1. AlInP2 in P-4m2: RPBE (remark: doubtful: it includes the strain energy of another functional's geometry) mixing enthalpy with respect to F-43m InP and F-43m AlP 17.56 meV atom⁻¹
2. TaBiCa2O6 in P4/mmm, at 12 GPa: PET-OMat-S (machine-learned potential) volume per atom 14 Å³ per atom
3. MnLuKSe3 in Cmcm: r2SCAN+rVV10 ρ 5.31 g/cm3, energy relative to competing phases 21 meV atom⁻¹, crystal binding energy relative to isolated atoms 4.46 eV per atom
4. BiO2 in C2/c: vdW-DF-cx magnetization M 0.0 Bohr magnetons per atom
5. antifluorite sodium sulfide: r2SCAN meta-GGA ρ 1.88 g/cm3, energy relative to competing phases -602 meV atom⁻¹, crystal binding energy relative to isolated atoms 2.98 eV per atom [lab value: density = 1.856 g/cm³ (cubic, 287 K), cohesive energy = 207.4 kcal/mol (antifluorite)]
6. molybdenum trichloride in Pmmn: r2SCAN+rVV10 E_form -1.2 eV per atom [lab value: MoCl3 (phase not stated): formation enthalpy = -92.5 kcal/mol (298 K)]
7. potassium ferrite in C2/c: r2SCAN+U ρ 2.98 g/cm3
8. BaCuSi in P63/mmc: r2SCAN meta-GGA ρ 5.04 g/cm3, energy relative to competing phases 70 meV atom⁻¹, crystal binding energy relative to isolated atoms 3.84 eV per atom, density of states at the Fermi level 0.66 per eV per atom
9. BiAcTe in I4/mmm: r2SCAN, for the best-conducting or the mean polarisation (remark: above a zero of ε1 at 2.03 eV that is too damped to count) ħω_p of the lowest plasmon (most conductive polarisation or polarisation average) 12.75 eV
10. MgCuSb in F-43m: r2SCAN+rVV10 volume per atom 22 Å³ per atom [lab value: volume = 19.55 Å³/atom (diffraction)]
11. SiO2N in Fdd2: GW (G0W0@r2SCAN) theoretical energy band gap 10.8 eV
12. LaZn in Pm-3m: DFT (PBEsol) (remark: doubtful) ρ(300 K) 41 μΩ cm
13. ordered Mg0.5Zn0.5O in R-3m, +1.6% uniaxial strain along [1-100], other dimensions held: PET-OMAD-S (machine-learned potential) (remark: without LO-TO splitting) maximum zone-center phonon frequency (no LO-TO splitting) 522 1/cm
14. ordered ScBr2.5Cl0.5 in Cm: HSE06 hybrid DFT theoretical energy band gap 4.2 eV
15. Ti2MgCaO6 in R-3: DD-r2SCANH theoretical energy band gap 6.2 eV
16. InGaS3 in Cmc21: a calculation of effective masses (r2SCAN on HSE06+D3's structure, without spin-orbit coupling) lowest hole effective mass in any crystal direction 0.52 m_e, hole effective mass in the heaviest direction 2.53 m_e, VB1–VB2 splitting at the VBM 0.57 eV, closest approach in energy of the next band to the lowest conduction band in the vicinity of the CBM 0.39 eV, minimum VB1–VB2 splitting over states near the VBM 0.00 eV, energy separation between the CBM and the opposite-spin conduction band edge 0.00 eV